First-principles data

Within DFT-r2SCAN, Pt2PdIr (#123) is found to have a distance to the convex hull of 57 meV atom⁻¹, a cohesive energy of 5.61 eV atom⁻¹, a total density of states (TDOS) at E_F of 1.47 per eV per atom, an unenhanced Sommerfeld coefficient γ of 13.84 mJ/(mol K²), a calculated density of 19.16 g/cm^3 and a formation energy per atom including spin-orbit coupling of 0.026 eV atom⁻¹. Within PBEsol+DMFT, hexagonal VSi2 is found to have a Sommerfeld coefficient γ of 7.014 mJ/(mol K²). When VSi2 (P6422) is measured, the Sommerfeld coefficient is 6.06 mJ/(mol K²) (low-temperature specific heat). YbAgCs2Br6 (#225) was studied in r²SCAN+rVV10, where its distance to the convex hull equals 0.0 meV atom⁻¹, its cohesive energy equals 3.31 eV atom⁻¹, its total density of states (TDOS) at E_F equals 0.27 per eV per atom, its unenhanced Sommerfeld coefficient γ equals 6.3 mJ/(mol K²), its calculated density equals 5.02 g/cm^3 and its formation energy per atom including spin-orbit coupling equals -1.732 eV atom⁻¹. Ti2HfC3 (#71) was studied in DFT-r2SCAN, where its distance to the convex hull equals 49 meV atom⁻¹, its cohesive energy equals 7.40 eV atom⁻¹, its total density of states (TDOS) at E_F equals 0.13 per eV per atom, its unenhanced Sommerfeld coefficient γ equals 1.86 mJ/(mol K²), its calculated density equals 7.83 g/cm^3 and its formation energy per atom including spin-orbit coupling equals -0.968 eV atom⁻¹. Within PBEsol+DMFT, SnV4C2Se (#187) is found to have a Sommerfeld coefficient γ of 17.696 mJ/(mol K²). Within DFT-r2SCAN, Rb2KScF6 (P21/c) is found to have a lattice vibrational entropy at 50 K of 55 J/(mol K), a lattice vibrational entropy at 100 K of 134 J/(mol K), a lattice vibrational entropy at 200 K of 256 J/(mol K), a lattice vibrational entropy at 298 K of 341 J/(mol K), a lattice vibrational entropy at 600 K of 505 J/(mol K) and a lattice vibrational entropy at 1000 K of 631 J/(mol K). Rh3Mo2Mg (#123) was studied in DFT-r2SCAN, where its distance to the convex hull equals 38 meV atom⁻¹, its cohesive energy equals 5.15 eV atom⁻¹, its total density of states (TDOS) at E_F equals 0.60 per eV per atom, its unenhanced Sommerfeld coefficient γ equals 8.46 mJ/(mol K²) and its calculated density equals 9.94 g/cm^3. Within r²SCAN+rVV10, amorphous Ta60La23Al17 oxide (remark: a learned potential made the glass) is found to have a S_vib(300 K) of 2.44 k_B per atom and a zero point energy E_ZP of 71.0 meV atom⁻¹. In2Pd8La (#12) was studied in DFT-r2SCAN, where its distance to the convex hull equals 77 meV atom⁻¹, its cohesive energy equals 4.33 eV atom⁻¹, its total density of states (TDOS) at E_F equals 0.39 per eV per atom, its unenhanced Sommerfeld coefficient γ equals 10.0 mJ/(mol K²) and its calculated density equals 10.7 g/cm^3. Within PET-OMAD-S (machine-learned potential), CdP2 (#98) is found to have a wavenumber of the lowest-lying optical phonon at the Brillouin zone centre (negative if imaginary) of 66.64 cm-1, an average linear CTE at room temperature of 6.994 ppm/°C, a mode-averaged Grüneisen parameter at room temperature of 0.615, a heat capacity C_p at room temperature of 66.51 J/(mol K) and an entropy at 298.15 K of 92.37 J/(mol K). In experiments on CdP2 (P43212), the heat capacity is 68.19 J/(mol K) (300 K). Within r²SCAN+rVV10, harmonic, AgSbTeS (Pnma) is found to have an ω_upper/ω_lower of the lowest phonon gap (r2SCAN, 1 if none) of 1.06, a zero-point vibrational energy (ZPVE) from the r2SCAN meta-GGA of 23.0 meV atom⁻¹ and a lattice vibrational entropy (r2SCAN, T = 298 K) of 179.6 J/(mol K). Within DFT-r2SCAN, FeSc3C3 (#63) is found to have a distance to the convex hull of 53 meV atom⁻¹, a cohesive energy of 6.12 eV atom⁻¹, a total density of states (TDOS) at E_F of 0.38 per eV per atom, an unenhanced Sommerfeld coefficient γ of 6.16 mJ/(mol K²) and a calculated density of 4.12 g/cm^3.